Calculated properties

HgAg2GeTeS3 in P1, triclinic; DFT-HSE06; theoretical smallest valence-to-conduction band separation at the same k-point 1.47 eV
Ca4AsP11 in P1, +2% biaxial strain in the (100) plane; DSH; theoretical electronic band gap 1.9 eV
Al2In4Sb3As3 in P-4m2, tetragonal, +2.4% (001) biaxial strain; DFT-PBEsol; energy relative to the unstrained structure 7.151 meV/atom; average in-plane stress (tensile positive) 1.559 GPa
NaZnF3 in R3c; PET-MAD-S 1.6 (machine-learned potential); bulk modulus K 79 GPa; vs measured: NaZnF3 (Pnma): bulk modulus = 64.98 GPa (powder, synchrotron X-ray diffraction in a diamond anvil cell)
manganese silicon nitride in P63/mmc, hexagonal; DFT-HSE06 (remark: not the ground state); bulk modulus K 226 GPa
Ce2H2ICl3 in P3m1, trigonal; r2SCAN+rVV10; electric field gradient (EFG) V_zz at iodine nuclei 8.27 ×10²¹ V/m²; quadrupole asymmetry parameter for iodine 0.08; magnitude of C_Q(I) 138 MHz; highest pure quadrupole resonance frequency of iodine 41.2 MHz
PtKCsH2 in R3m, rhombohedral; r2SCAN+rVV10 shifted to the HSE06 gap; direct optical absorption onset E_onset at 1 μm⁻¹ 3.40 eV; theoretical onset energy in excess of the band gap E_g 0.17 eV; direct optical absorption onset E_onset at 10 μm⁻¹ 3.53 eV; α at 589 nm (direct transitions only) 0.00 per μm; photovoltaic efficiency limit of a 0.5 μm film from direct optical transitions 1.6 %
PaTlRbBr6 in P-31c, trigonal; r2SCAN+rVV10; magnetic polarization J 0.032 T
Sn2WZrSe4S4 in P-1, triclinic; DFT-HSE06; density of states N(E) averaged over approximately E_F ± 0.4 eV 0.302 states/eV per atom
ferroelectric orthorhombic hafnium dioxide, Sc_Hf–Ti_Hf center; DFT-HSE06 (remark: the host may rearrange around Sc_Hf–Ti_Hf(+2); shallow levels aren't counted); highest stable charge state 2 e
Ga2CuY in Cmcm, orthorhombic; DFT-r2SCAN (remark: metallic, and in good metals electrons carry most of the heat); Pugh's ratio B/G 2.09; longitudinal speed of sound 4.84 km s⁻¹; S-wave velocity V_S 2.62 km s⁻¹; Debye velocity 2.92 km s⁻¹; Debye temperature 330 K; minimum lattice thermal conductivity 0.81 W/mK
CrBiS2 in R-3m, rhombohedral; DFT-r2SCAN; shear modulus 25.1 GPa; E 67.9 GPa; negative ratio of transverse to axial strain 0.35; mass density 6.16 g cm⁻³; K 75.6 GPa; universal anisotropy factor A_U 6.0